monoclinic EuSnF₇ (P2₁/c); r2SCAN shifted to the HSE06 gap; refractive index at long wavelengths 1.43; electronic permittivity 2.03; refractive index at 589 nm 1.43; birefringence at long wavelengths 0.015; birefringence at 589 nm 0.016; Abbe number 100
Tl2Ba2O5 (Pnma); r2SCAN shifted to the HSE06 gap; refractive index at long wavelengths 2.30; electronic permittivity 5.28; refractive index at 589 nm 2.35; birefringence at long wavelengths 0.085; birefringence at 589 nm 0.125; onset of direct absorption at 1 per μm 1.63 eV
CsNiO2 (C2/c); r2SCAN+U shifted to the HSE06 gap; refractive index at long wavelengths 1.87; electronic permittivity 3.50; refractive index at 589 nm 1.97; birefringence at long wavelengths 0.482; birefringence at 589 nm 0.632; Abbe number 9.8
rhombohedral La₃BiS₆ (R3̄); r2SCAN shifted to the HSE06 gap + SOC; refractive index at long wavelengths 2.55; electronic permittivity 6.48; refractive index at 589 nm 2.80; birefringence at long wavelengths 0.064; birefringence at 589 nm 0.094; onset of direct absorption at 1 per μm 2.61 eV
triclinic C₈H₈Br₂CdN₂S₂ (P1̄); r2SCAN+rVV10 shifted to the HSE06 gap; refractive index at long wavelengths 1.88; electronic permittivity 3.54; refractive index at 589 nm 1.94; birefringence at long wavelengths 0.305; birefringence at 589 nm 0.352; Abbe number 21
CoFeP4O12 (C2/c); r2SCAN+U shifted to the HSE06 gap; refractive index at long wavelengths 1.64; electronic permittivity 2.70; refractive index at 589 nm 1.66; birefringence at long wavelengths 0.030; birefringence at 589 nm 0.032; Abbe number 65
trigonal YAcWO₆ (P312); r2SCAN shifted to the HSE06 gap; refractive index at long wavelengths 2.02; electronic permittivity 4.08; refractive index at 589 nm 2.07; birefringence at long wavelengths 0.056; birefringence at 589 nm 0.060; Abbe number 28
monoclinic K₂H₂Se (C2/c); r2SCAN shifted to the HSE06 gap; refractive index at long wavelengths 1.82; electronic permittivity 3.29; refractive index at 589 nm 1.89; birefringence at long wavelengths 0.049; birefringence at 589 nm 0.062; Abbe number 16
monoclinic Ga₂TiO₅ (C2/c); r2SCAN shifted to the HSE06 gap; refractive index at long wavelengths 2.11; electronic permittivity 4.46; refractive index at 589 nm 2.17; birefringence at long wavelengths 0.118; birefringence at 589 nm 0.131; Abbe number 25
tetragonal Ca₈As₅Cl (I4̄); r2SCAN+rVV10 shifted to the HSE06 gap; refractive index at long wavelengths 2.78; electronic permittivity 7.73; refractive index at 589 nm 3.31; birefringence at long wavelengths 0.037; birefringence at 589 nm 0.102; onset of direct absorption at 1 per μm 2.30 eV
triclinic C₁₆H₁₀AgClN₄O₆ (P1̄); r2SCAN+rVV10 shifted to the HSE06 gap; refractive index at long wavelengths 1.84; electronic permittivity 3.39; refractive index at 589 nm 1.92; birefringence at long wavelengths 0.584; birefringence at 589 nm 0.705; Abbe number 13
orthorhombic NH₄CdCl₃ (Pnma); r2SCAN+rVV10 shifted to the HSE06 gap; refractive index at long wavelengths 1.76; electronic permittivity 3.11; refractive index at 589 nm 1.79; birefringence at long wavelengths 0.013; birefringence at 589 nm 0.014; Abbe number 40 [measured: refractive index 1.748 (powder, at 589 nm, greatest principal value, grain immersion in white light)]
triclinic US₄Cl (P1̄); r2SCAN+rVV10 shifted to the HSE06 gap; refractive index at long wavelengths 2.66; electronic permittivity 7.10; refractive index at 589 nm 2.69; birefringence at long wavelengths 0.493; birefringence at 589 nm 0.703; onset of direct absorption at 1 per μm 1.78 eV
orthorhombic BaLuAgSe₃ (Cmcm); r2SCAN+rVV10 shifted to the HSE06 gap; refractive index at long wavelengths 2.57; electronic permittivity 6.62; refractive index at 589 nm 2.76; birefringence at long wavelengths 0.054; birefringence at 589 nm 0.086; onset of direct absorption at 1 per μm 2.53 eV
triclinic C₁₇H₁₂N₂ (P1̄); r2SCAN+rVV10 shifted to the HSE06 gap; refractive index at long wavelengths 1.88; electronic permittivity 3.55; refractive index at 589 nm 1.98; birefringence at long wavelengths 0.685; birefringence at 589 nm 0.853; Abbe number 11
ZnInGaTe4 (I-4); r2SCAN+rVV10 shifted to the HSE06 gap; refractive index at long wavelengths 2.93; electronic permittivity 8.58; refractive index at 589 nm 3.46; birefringence at long wavelengths 0.008; birefringence at 589 nm 0.059; onset of direct absorption at 1 per μm 1.93 eV